Calculated properties

Crystal; Space group; Case; Method; Remark; Result; experiment
Ba3AlO4; Pnma; -; r2SCAN meta-GGA; -; number of interstitial electrons per formula unit 0.28; -
SrCl2(111) [Fm-3m]/TlBiS2(0001) [R-3m] interface; -; -; r2SCAN+rVV10; -; "work of separation per unit area 0.156 J/m2; shortest distance across the interface 3.49 Å; interfacial dipole shift 0.204 eV"; -
Fm-3m SrF2(110) on monolayer WSe2; -; -; r2SCAN+rVV10; "an idealized interface; this method failed its lab check"; "clamped-ion inverse interface capacitance 9.7 m²/F; clamped-ion equivalent oxide thickness change ΔEOT 3.3 Å"; -
BeIn2Se4; I-42m; -; HSE06 hybrid DFT; -; "theoretical direct gap Eg^dir 1.99 eV; theoretical band gap with SOC 1.84 eV; theoretical spin-orbit-corrected direct band-gap energy 1.84 eV"; -
S; P3221; -; rev-vdW-DF2; doubtful: it relaxed to a cell whose proportions differ from the given one's by over 8%; theoretical bandgap 1.81 eV; S (Fddd): band gap = 2.5 eV
β-Al1.5Ga0.5O3/β-Ga2O3 on β-Al0.75Ga1.25O3(010); -; -; a dielectric-dependent hybrid + spin-orbit coupling; this method failed a lab check: barrier for holes; valence-band edge of β-Al1.5Ga0.5O3 above that of β-Ga2O3 -0.138 eV; -
SrMgAu2Al; I-4m2; -; r2SCAN meta-GGA; -; "reflectance at 450 nm 60 %; reflectance at 550 nm 71 %; reflectance at 633 nm 78 %; reflectance at 650 nm 79 %"; -
ordered W0.5Mo0.5O3; R3m; -1% [0001] uniaxial strain; r2SCAN meta-GGA; -; lowest optical phonon frequency at Γ (imaginary shown as negative) -60.37 cm^-1; -
Ba3Sc4O9; R-3m; (01-12) face, outermost layer O, subsurface Ba, from the bulk band edges; r2SCAN meta-GGA; -; surface ionization energy 4.46 eV; -
zinc-blende CdS; -; Y substitutional on Cd, growth conditions giving the lowest defect formation energy; r2SCAN with HSE06 band edges; further charges may be stable; formation energy for EF in the middle of the band gap 0.10 eV; -
CaPdF4; I4/mcm; hole transport; HSE06 + spin-orbit coupling; The holes are so heavy that they may hop rather than move in bands, which the calculation assumes; "thermoelectric power at 300 K and a carrier density of 1e+18 cm⁻³ 810 μV/K; thermoelectric power at 300 K and a carrier density of 1e+19 cm⁻³ 611 μV/K; thermoelectric power at 300 K and a carrier density of 1e+20 cm⁻³ 413 μV/K; thermoelectric power at 300 K and a carrier density of 1e+21 cm⁻³ 217 μV/K"; -
CoMn2O4; P41; -; r2SCAN+U shifted to the HSE06 gap; -; "theoretical E_onset − Eg 0.13 eV; photon energy at which the direct absorption coefficient reaches 10 μm⁻¹ 2.12 eV; absorption coefficient at 589 nm from direct transitions 9.0 per μm; ideal solar cell efficiency for a 0.5 μm thick absorber with direct absorption only 23.0 %"; -
SbAgSe2; R-3m; -; TASK; -; theoretical bandgap 0.41 eV; SbAgSe2 (Fm-3m): band gap = 0.58 eV (298 K)
CaWO4; I41/a; O monovacancy; r2SCAN with HSE06 band edges; further charges may be stable; "unpaired electron number in the q = +2 state 0.00; unpaired electron number in the q = +1 state 1; unpaired electron number in the q = 0 state 0.00"; -
ScRuIn3; Pm-3m; -; r2SCAN meta-GGA; -; "plasma energy ħω_p 2.96 eV; root mean square (RMS) electron velocity on the Fermi surface 5.01 ×10⁵ m/s; ρ0 × λ 30.3 ×10⁻¹⁶ Ω m²"; -
FeGa2S4; I-42m; at 600 kelvin; r2SCAN meta-GGA; -; "frequency ω at which the normalized cumulative κL reaches 50% 51 cm^-1; frequency ω at which the normalized cumulative κL reaches 90% 108 cm^-1"; -
Au; P6/mmm; -; r2SCAN meta-GGA; -; V/N 18.9 Å^3/atom; Au (Fm-3m): volume = 16.96 Å³/atom (diffraction)
Mn4CuAgGa2; Pm; -; PET-OMat-S (machine-learned potential); -; lowest optical phonon frequency at Γ (imaginary shown as negative) 83.99 cm^-1; -
EuWO4; I41/a; -; r2SCAN meta-GGA; -; "E_hull 0.0 meV per atom; E_coh 6.45 eV/atom; ρ 7.82 g/cm^3; DFT+SOC formation energy -2.855 eV/atom"; -
CIPS (CuInP2S6); -; electron carriers; HSE06 + spin-orbit coupling; -; maximum power factor divided by relaxation time at 300 K with a Seebeck coefficient magnitude of at least 100 μV/K 2.7 ×10¹⁰ W/(m K² s); -
NbCo2Al; P4/mmm; -; r2SCAN meta-GGA; -; "DOS near EF (about ±0.2 eV) 0.670 states/eV per atom; average electron speed at the Fermi level 4.189 10⁵ m/s; GH 102.2 GPa; E_Hill 263.9 GPa; second-order elastic constant C11 335.3 GPa; second-order elastic constant C12 139.1 GPa"; -
PbBAsS4; P21; -; r2SCAN+rVV10; -; E_form -0.45 eV/atom; -
Ca2AgAu4Al3; P-4m2; -; r2SCAN meta-GGA; -; ρλ along the worst axis 23.6 ×10⁻¹⁶ Ω m²; -
Mg16Zn12Sn; Cm; -; r2SCAN meta-GGA; -; N(EF) with SOC 0.32 per eV per atom; -
Co2SnGe2; P-3m1; -; HSEsol; -; lowest optical phonon frequency at Γ (imaginary shown as negative) 60.37 cm^-1; -
Ra3Bi2O6; I4/mmm; -; r2SCAN shifted to the HSE06 gap + spin-orbit coupling; -; "static index of refraction (electronic only) 2.43; ε∞ 5.88; optical constant n at 589 nm 2.58; long-wavelength Δn 0.266; birefringence Δn at 589 nm 0.296; photon energy at which the direct absorption coefficient reaches 1 μm⁻¹ 1.48 eV"; -
Cu4GaSn; Cmcm; -; r2SCAN meta-GGA; -; "ε2^inter(3 eV) 9.1; ε2^inter(5 eV) 7.4"; -
Ti2ZnC; R-3m; -; r2SCAN meta-GGA; -; "real part of the dielectric function at 633 nm 2.4; ε2 at 633 nm 15"; -
K2ScSi4O10F; I4/m; hole transport; HSE06 + spin-orbit coupling; -; "thermoelectric power at 300 K and a carrier density of 1e+18 cm⁻³ 682 μV/K; thermoelectric power at 300 K and a carrier density of 1e+19 cm⁻³ 483 μV/K; thermoelectric power at 300 K and a carrier density of 1e+20 cm⁻³ 287 μV/K; thermoelectric power at 300 K and a carrier density of 1e+21 cm⁻³ 101 μV/K"; -
K8OBr3Cl3; R-3m; -; r2SCAN+rVV10 shifted to the HSE06 gap; -; "photon energy at which the direct absorption coefficient reaches 1 μm⁻¹ 3.24 eV; theoretical E_onset − Eg 0.16 eV; photon energy at which the direct absorption coefficient reaches 10 μm⁻¹ 5.88 eV; absorption coefficient at 589 nm from direct transitions 0.00 per μm; ideal solar cell efficiency for a 0.5 μm thick absorber with direct absorption only 2.3 %"; -
V3WIr4; Pmmm; -; r2SCAN meta-GGA; -; "mean Bader effective charge QB of V 1.19 e; mean Bader effective charge QB of W 0.85 e; mean Bader effective charge QB of Ir -1.10 e"; -
BeZnTe2; Pmc21; -; r2SCAN meta-GGA; -; "harmonic average of the effective mass of holes over crystal directions 0.353 mₑ; energy per atom referenced to the P-4m2 structure -0.56 meV per atom"; -